Pr$_{6}$N$_{3}$S$_{4}$Cl [Pnma, #62] by r²SCAN => hole mass (along b) 2.7 m_e, hole mass (along c) 23 m_e, hole mass (along a) 26 m_e
BaZnGa$_{2}$Al [I$\bar{4}$m2, #119] by r²SCAN => shear modulus 39.3 GPa, Young's modulus 95.5 GPa, Poisson ratio 0.21, density 5.54 g/cm³, hydrostatic bulk modulus 55.7 GPa, universal anisotropy index 0.51
TlAuBr6 [P-1] by r2SCAN+rVV10 => electron mass (at 5° from [01−1]) 0.41 m_e, electron mass (at 7° from [111]) 1.5 m_e, electron mass (at 22° from the normal to the bc plane) 9.0 m_e
Ba$_{2}$Cu$_{2}$CoO$_{2}$S$_{2}$ [I4/mmm, #139] by PBEsol => lowest optical phonon at the zone centre (negative if imaginary) 75.48 cm⁻¹
In0.25Al0.75As/AlAs on In0.75Ga0.25P(001) by HSE06 with spin–orbit coupling => electron barrier from the first layer into the second -0.195 eV, hole barrier from the first layer into the second 0.0897 eV, calculated first layer's gap 1.93 eV, calculated second layer's gap 1.82 eV
Hf$_{2}$Ru$_{6}$C [Fm$\bar{3}$m, #225], neutral vacancy on the ruthenium sublattice, 36-atom simulation cell, with respect to the elemental phases by r²SCAN => formation energy 1.97 eV
otavite (CdCO$_{3}$) [R$\bar{3}$c, #167] by r²SCAN => mean Bader basin volume (Cd) 14.2 Å³, mean Bader basin volume (C) 3.1 Å³, mean Bader basin volume (O) 13.4 Å³
V$_{3}$Cr$_{2}$Al [P4/mmm, #123] by r²SCAN => reflectance (450 nm) 57 %, reflectance (550 nm) 56 %, reflectance (633 nm) 53 %, reflectance (650 nm) 53 %
Cs2EuBr2Cl2 [I4/mmm] by r2SCAN+rVV10 => electron density of states mass 0.52 m_e, effective density of conduction states at 300 K 9.4e+18 per cm³, distance to the next conduction band of its spin 0.00 eV, distance to the conduction bottom of the other spin 0.06 eV, hole mass 16 m_e, hole density of states mass 12 m_e
Th$_{2}$CP [R$\bar{3}$m, #166] by r²SCAN => calculated band gap with spin-orbit coupling 0.00 eV
Ca4PtAg [C2/c] by r²SCAN => calculated band gap 0.00 eV
Sc$_{3}$P$_{2}$Se [I4/mmm, #139] by r²SCAN => field gradient Vzz (P) -0.52 ×10²¹ V/m², field gradient's asymmetry (P) 0.00
4H-SnS2 [P63mc], at 600 K by r2SCAN+rVV10 => median free path (heat carriers) 27 nm, median speed (heat carriers) 3.0 km/s, median lifetime (heat carriers) 7.2 ps
alpha-TeO$_{2}$ [P4$_{1}$2$_{1}$2, #92] by diffusion Monte Carlo on cohesion (with LDA's fixed nodes) => cohesive energy by diffusion Monte Carlo 3.51 eV per atom; vs experimental value: cohesive energy 3.57 eV per atom (heats of formation)
ordered Sr$_{0.25}$Ca$_{0.75}$HfSb$_{2}$ [R$\bar{3}$m, #166], 6 GPa by PET-MAD-S 1.6 (machine-learned potential) => volume 25.9 Å³ per atom
LiHg2AlSe4 [I-4], +1% biaxial strain in the (110) plane by PBEsol => lowest optical phonon at the zone centre (negative if imaginary) 28.61 cm⁻¹
CoMnAlO$_{4}$ [P4$_{1}$22, #91] by r2SCAN+U => mean phonon frequency (Co) 215 cm-1, mean phonon frequency (Mn) 289 cm-1, mean phonon frequency (Al) 409 cm-1, mean phonon frequency (O) 476 cm-1
shortite Na$_{2}$Ca$_{2}$(CO$_{3}$)$_{3}$ by r²SCAN => largest longitudinal e 0.11 C/m², largest longitudinal d 2.1 pC/N, largest shear d 3.3 pC/N, size of hydrostatic d 0.1 pC/N, largest longitudinal g 34.7 mV m/N, largest thickness coupling k2 0.2 %
SiCNH glass (atomic ratio Si:C:N:H = 22:18:21:39, density 2.007 g/cm³) by r2SCAN+rVV10 (remark: a learned potential made the glass) => harmonic heat capacity (500 K) 1.33 J/(g K), harmonic heat capacity (600 K) 1.46 J/(g K)
Lu2Pt [Pnma] by r²SCAN => plasma frequency 2.43 eV, rms Fermi velocity 2.57 ×10⁵ m/s, resistivity times mean free path 22.7 ×10⁻¹⁶ Ω m², lowest plasma frequency 1.71 eV, highest plasma frequency 3.01 eV, resistivity times mean free path along best axis 15.4 ×10⁻¹⁶ Ω m²
SO2 [P42/mbc] by HSE06+D3(BJ) => volume 14.0 Å³ per atom; vs experimental value: SO2 (Aea2): volume 18.45 Å³/atom (143 K, diffraction)
Ba$_{2}$Sr$_{3}$Rh$_{9}$P$_{7}$ [P$\bar{6}$, #174], (12$\bar{3}$0) surface by r²SCAN => surface energy 0.90 J/m²
SrIn$_{2}$NpBr$_{8}$ [P2/m, #10] by r2SCAN+rVV10 => magnetic moment 0.00 μB per atom
CClN [Pmmn] by evGW@r2SCAN => calculated band gap 10.81 eV